{"formula": "Ca2HgN2", "sg": "I4/mmm, no. 139", "xc": "r2SCAN+rVV10", "cell volume per atom [Å³/atom]": 17}
{"formula": "Ba2TiSiO6", "sg": "Cm, no. 8", "xc": "r2SCAN+rVV10", "cell volume per atom [Å³/atom]": 17}
{"formula": "caesium lead bromide", "sg": "P63/mmc, no. 194", "xc": "r2SCAN+rVV10", "cell volume per atom [Å³/atom]": 39, "experimental value": "CsPbBr3 (Pnma): volume 39.66 Å³/atom (293 K, diffraction)"}
{"formula": "SrAl2ThO6", "sg": "R32, no. 155", "xc": "DFT-r2SCAN", "cell volume per atom [Å³/atom]": 11}